HSE06 predicts that triclinic Na4TcO5 [P-1, No. 2] has a calculated minimum direct energy gap of 1.88 eV.

HSE06 gives monoclinic Tl2PdAs4Se8 [Cm, No. 8] a calculated minimum direct energy gap of 1.70 eV and a bandgap calculated with spin–orbit coupling (SOC) of 1.49 eV.

HSE06 gives hieratite (KSF) a calculated minimum direct energy gap of 9.91 eV and a bandgap calculated with spin–orbit coupling (SOC) of 9.90 eV. In the lab, K2SiF6 (Fm-3m) shows an optical gap of 9.6 eV (powder, 7.3 K, exciton peak in synchrotron VUV luminescence excitation spectrum).

r2SCAN+rVV10 gives Na2AgSb [Cmcm] a calculated minimum direct energy gap of 0.98 eV and a bandgap calculated with spin–orbit coupling (SOC) of 0.78 eV.

HSE06 gives monoclinic cobalt dihydroxide [C2/m, No. 12] a calculated minimum direct energy gap of 4.33 eV.

r2SCAN predicts that tetragonal FrLiZnS2 [I-4m2, No. 119] has a calculated minimum direct energy gap of 2.91 eV, a bandgap calculated with spin–orbit coupling (SOC) of 2.84 eV and a calculated direct band gap with SOC of 2.84 eV.

r2SCAN gives orthorhombic YF3 [Pnma] a calculated minimum direct energy gap of 8.67 eV.

HSE06 gives 3C-germanium carbide a calculated minimum direct energy gap of 4.59 eV, a bandgap calculated with spin–orbit coupling (SOC) of 2.37 eV, a ρ_calc of 5.93 g/cm³ and a decomposition energy (negative if stable) of 385 meV/atom.

HSE06 predicts that monoclinic Pb2Se11 [P21, No. 4] has a calculated minimum direct energy gap of 1.64 eV and a bandgap calculated with spin–orbit coupling (SOC) of 1.50 eV.

HSE06 predicts that rhombohedral La4Tc3O12 [R-3, No. 148] has a calculated minimum direct energy gap of 3.01 eV, a ρ_calc of 7.20 g/cm³ and a decomposition energy (negative if stable) of 9 meV/atom.

r2SCAN+U gives triclinic Mn2FeMoO6 [P1, No. 1] a calculated minimum direct energy gap of 0.86 eV.

HSE06 predicts that Rb2VBr2Cl4 [I4/mmm] has a calculated minimum direct energy gap of 1.99 eV.

HSE06 gives orthorhombic AgCoPtO4 [Imma, No. 74] a calculated minimum direct energy gap of 2.57 eV and a bandgap calculated with spin–orbit coupling (SOC) of 2.42 eV.

r2SCAN+rVV10 predicts that Cs2MgZnSb2 [Ibam] has a calculated minimum direct energy gap of 0.36 eV and a bandgap calculated with spin–orbit coupling (SOC) of 0.09 eV.

HSE06 predicts that monoclinic CrBr2Cl [C2/m, No. 12] has a calculated minimum direct energy gap of 3.05 eV.

HSE06 predicts that monoclinic SnN2F2 [Cm, No. 8] has a calculated minimum direct energy gap of 4.78 eV, a bandgap calculated with spin–orbit coupling (SOC) of 4.06 eV and a calculated direct band gap with SOC of 4.76 eV.

HSE06 gives monoclinic BaMn(PO4)2 [C2/m, No. 12] a calculated minimum direct energy gap of 3.41 eV.

HSE06 predicts that monoclinic TaMoS4 [Cm, No. 8] has a calculated minimum direct energy gap of 0.75 eV.

HSE06 predicts that monoclinic Cd2MnSbO6 [C2/m, No. 12] has a calculated minimum direct energy gap of 3.02 eV and a bandgap calculated with spin–orbit coupling (SOC) of 2.99 eV.

r2SCAN+U gives LaGdCuTiO6 [P21] a calculated minimum direct energy gap of 1.80 eV.

HSE06 gives monoclinic ZrF4·3H2O [P21/c, No. 14] a calculated minimum direct energy gap of 7.41 eV and a bandgap calculated with spin–orbit coupling (SOC) of 7.41 eV.

HSE06 gives monoclinic Hg5Re2O10 [P21/c, No. 14] a calculated minimum direct energy gap of 2.65 eV, a bandgap calculated with spin–orbit coupling (SOC) of 2.53 eV and a calculated direct band gap with SOC of 2.67 eV.

HSE06 gives TlGeVCl6 [P312] a calculated minimum direct energy gap of 1.90 eV and a bandgap calculated with spin–orbit coupling (SOC) of 1.85 eV.

r2SCANh predicts that rhombohedral PbBiCuSnSe4 [R3m, No. 160] has a calculated minimum direct energy gap of 0.51 eV, a ρ_calc of 7.20 g/cm³ and a decomposition energy (negative if stable) of 37 meV/atom.

HSE06 gives UOS [P213] a calculated minimum direct energy gap of 2.35 eV.

r2SCAN gives monoclinic AcCrO4Br [C2/m, No. 12] a calculated minimum direct energy gap of 1.38 eV and a bandgap calculated with spin–orbit coupling (SOC) of 1.27 eV.

HSE06 gives Tl2Pb(TeO3)2 [R-3m] a calculated minimum direct energy gap of 3.03 eV, a bandgap calculated with spin–orbit coupling (SOC) of 2.90 eV and a calculated direct band gap with SOC of 2.90 eV.

HSE06 gives BiCoC3O3 [I41/amd] a calculated minimum direct energy gap of 2.33 eV.

HSE06 predicts that tetragonal Ag2PdF4 [I4/mmm, No. 139] has a calculated minimum direct energy gap of 3.64 eV and a bandgap calculated with spin–orbit coupling (SOC) of 3.24 eV.

r2SCAN predicts that trigonal AcScIrO6 [P312, No. 149] has a calculated minimum direct energy gap of 1.05 eV and a bandgap calculated with spin–orbit coupling (SOC) of 0.63 eV.

HSE06 gives orthorhombic ZnAlON [Pca21, No. 29] a calculated minimum direct energy gap of 3.67 eV and a bandgap calculated with spin–orbit coupling (SOC) of 3.67 eV.

HSE06 gives rhombohedral diantimony tritelluride [R-3m, No. 166] a calculated minimum direct energy gap of 0.43 eV and a bandgap calculated with spin–orbit coupling (SOC) of 0.00 eV. Experiment gives it a band gap of 0.3 eV (tetradymite, 298 K).